Reported measurements

## Na3AgS2 (Ibam, Z = 4, diffraction)
Measured results
cell volume: 553.5 Å³

## Cs2SiF6 (Fm-3m, Z = 4)
Measured results
cell volume: 702.6 Å³